Simulation summary

SrCa3Zn2 (P4mm) was studied in r²SCAN (remark: metallic, and in good metals electrons carry most of the heat), where its Wiedemann–Franz estimate of κe at room temperature equals 33 W/(m K), its Pugh's ratio B/G equals 1.49, its compressional wave velocity equals 3.96 km/s, its vt equals 2.35 km/s, its vm equals 2.61 km/s, its Debye temperature equals 245 K and its minimum phonon thermal conductivity equals 0.48 W/(m K). Within r²SCAN, Nb6VIn (Pm-3, cubic) (remark: metallic, and in good metals electrons carry most of the heat) is found to have a Wiedemann–Franz estimate of κe at room temperature of 10 W/(m K), a Pugh's ratio B/G of 2.49, a compressional wave velocity of 5.53 km/s, a vt of 2.83 km/s, a vm of 3.17 km/s, a Debye temperature of 360 K and a minimum phonon thermal conductivity of 0.91 W/(m K). 1T-Nb2CS2 was studied in r²SCAN+rVV10 (remark: metallic, and in good metals electrons carry most of the heat), where its electronic thermal conductivity at room temperature from the Wiedemann–Franz law (r2SCAN) equals 8.0 W/(m K), its Pugh's ratio B/G equals 1.53, its compressional wave velocity equals 5.11 km/s, its vt equals 3.02 km/s, its vm equals 3.34 km/s, its Debye temperature equals 394 K and its minimum phonon thermal conductivity equals 0.97 W/(m K). As measured, W (Im-3m) has a thermal conductivity of 173 W/(m K) (298 K, bulk). tungsten (W) (300 K) was studied in r²SCAN (remark: metallic, and in good metals electrons carry most of the heat; the lattice part leaves out scattering by electrons, so may be too high), where its Wiedemann–Franz estimate of κe at room temperature equals 140 W/(m K), its κL equals 190 W/(m K), its phonon thermal conductivity of the isotopically pure crystal equals 280 W/(m K), its κL at 100 nm grain size equals 63 W/(m K), its phonon thermal diffusivity Dph equals 75 mm²/s, its volumetric heat capacity at constant volume equals 2.47 MJ/(m³ K) and its heat-capacity-weighted anharmonic linewidth-to-frequency ratio in percent equals 0.075. As measured, LaSi2 (I41/amd) has a Debye temperature of 425 K (ThSi2 type, polycrystal, resistivity, Bloch-Grüneisen fit, 1.2-300 K). Within r²SCAN, α-ThSi2-type lanthanum disilicide (remark: metallic, and in good metals electrons carry most of the heat) is found to have a Wiedemann–Franz estimate of κe at room temperature of 32 W/(m K), a Pugh's ratio B/G of 1.94, a compressional wave velocity of 5.28 km/s, a vt of 2.92 km/s, a vm of 3.25 km/s, a Debye temperature of 346 K and a minimum phonon thermal conductivity of 0.79 W/(m K). Experimentally, NbC0.5 (alloy, rhombic) has a Debye temperature of 662 K (calorimetric). niobium subcarbide (Nb2C) (P-3m1, trigonal) was studied in r²SCAN (remark: metallic, and in good metals electrons carry most of the heat), where its Wiedemann–Franz estimate of κe at room temperature equals 32 W/(m K), its Pugh's ratio B/G equals 2.32, its compressional wave velocity equals 6.85 km/s, its vt equals 3.59 km/s, its vm equals 4.01 km/s, its Debye temperature equals 494 K and its minimum phonon thermal conductivity equals 1.3 W/(m K). CaPt3Ga4 (P4/mmm) was studied in r²SCAN (remark: metallic, and in good metals electrons carry most of the heat), where its Wiedemann–Franz estimate of κe at room temperature equals 42 W/(m K), its Pugh's ratio B/G equals 6.01, its compressional wave velocity equals 3.75 km/s, its vt equals 1.38 km/s, its vm equals 1.57 km/s, its Debye temperature equals 177 K and its minimum phonon thermal conductivity equals 0.52 W/(m K). LuPd2Si2 (I4/mmm, tetragonal) was studied in r²SCAN (remark: metallic, and in good metals electrons carry most of the heat), where its Wiedemann–Franz estimate of κe at room temperature equals 47 W/(m K), its Pugh's ratio B/G equals 2.72, its compressional wave velocity equals 4.93 km/s, its vt equals 2.45 km/s, its vm equals 2.75 km/s, its Debye temperature equals 322 K and its minimum phonon thermal conductivity equals 0.84 W/(m K). Within r²SCAN, MnTh2N3 (Immm, orthorhombic) (remark: metallic, and in good metals electrons carry most of the heat) is found to have a κe at room temperature (Wiedemann–Franz, PBEsol) of 16 W/(m K), a Pugh's ratio B/G of 1.83, a compressional wave velocity of 5.70 km/s, a vt of 3.21 km/s, a vm of 3.57 km/s, a Debye temperature of 436 K and a minimum phonon thermal conductivity of 1.1 W/(m K). niobium digermanide (NbGe2) (I4/mmm, tetragonal) was studied in r²SCAN (remark: metallic, and in good metals electrons carry most of the heat), where its Wiedemann–Franz estimate of κe at room temperature equals 59 W/(m K), its Pugh's ratio B/G equals 1.23, its compressional wave velocity equals 6.25 km/s, its vt equals 3.91 km/s, its vm equals 4.30 km/s, its Debye temperature equals 506 K and its minimum phonon thermal conductivity equals 1.2 W/(m K). Measurements on IrGe (Pnma) find a Debye temperature of 160 K (polycrystal, calorimetric, T^3 term of normal-state low-temperature heat capacity). Within r²SCAN, IrGe (Pnma) (remark: metallic, and in good metals electrons carry most of the heat) is found to have a Wiedemann–Franz estimate of κe at room temperature of 21 W/(m K), a Pugh's ratio B/G of 2.72, a compressional wave velocity of 4.43 km/s, a vt of 2.20 km/s, a vm of 2.47 km/s, a Debye temperature of 294 K and a minimum phonon thermal conductivity of 0.79 W/(m K). Ta3RhPt2 (P4/mmm, tetragonal) was studied in r²SCAN (remark: metallic, and in good metals electrons carry most of the heat), where its Wiedemann–Franz estimate of κe at room temperature equals 43 W/(m K), its Pugh's ratio B/G equals 2.38, its compressional wave velocity equals 4.78 km/s, its vt equals 2.48 km/s, its vm equals 2.78 km/s, its Debye temperature equals 329 K and its minimum phonon thermal conductivity equals 0.86 W/(m K). Zr5Al3C (P63/mcm, hexagonal) was studied in r²SCAN (remark: metallic, and in good metals electrons carry most of the heat), where its Wiedemann–Franz estimate of κe at room temperature equals 7.1 W/(m K), its Pugh's ratio B/G equals 1.59, its compressional wave velocity equals 6.09 km/s, its vt equals 3.56 km/s, its vm equals 3.95 km/s, its Debye temperature equals 442 K and its minimum phonon thermal conductivity equals 1.0 W/(m K). NdPdAs (P63/mmc, hexagonal) was studied in r²SCAN (remark: metallic, and in good metals electrons carry most of the heat), where its Wiedemann–Franz estimate of κe at room temperature equals 8.2 W/(m K), its Pugh's ratio B/G equals 2.41, its compressional wave velocity equals 4.40 km/s, its vt equals 2.28 km/s, its vm equals 2.55 km/s, its Debye temperature equals 273 K and its minimum phonon thermal conductivity equals 0.65 W/(m K). Within r²SCAN, BaAgZn2 (R-3m, rhombohedral) (remark: metallic, and in good metals electrons carry most of the heat) is found to have a Wiedemann–Franz estimate of κe at room temperature of 17 W/(m K), a Pugh's ratio B/G of 3.89, a compressional wave velocity of 3.09 km/s, a vt of 1.35 km/s, a vm of 1.53 km/s, a Debye temperature of 154 K and a minimum phonon thermal conductivity of 0.37 W/(m K). Within r²SCAN, HfGaAl2 (I4/mmm, tetragonal) (remark: metallic, and in good metals electrons carry most of the heat) is found to have a Wiedemann–Franz estimate of κe at room temperature of 74 W/(m K), a Pugh's ratio B/G of 1.29, a compressional wave velocity of 5.65 km/s, a vt of 3.48 km/s, a vm of 3.84 km/s, a Debye temperature of 445 K and a minimum phonon thermal conductivity of 1.1 W/(m K).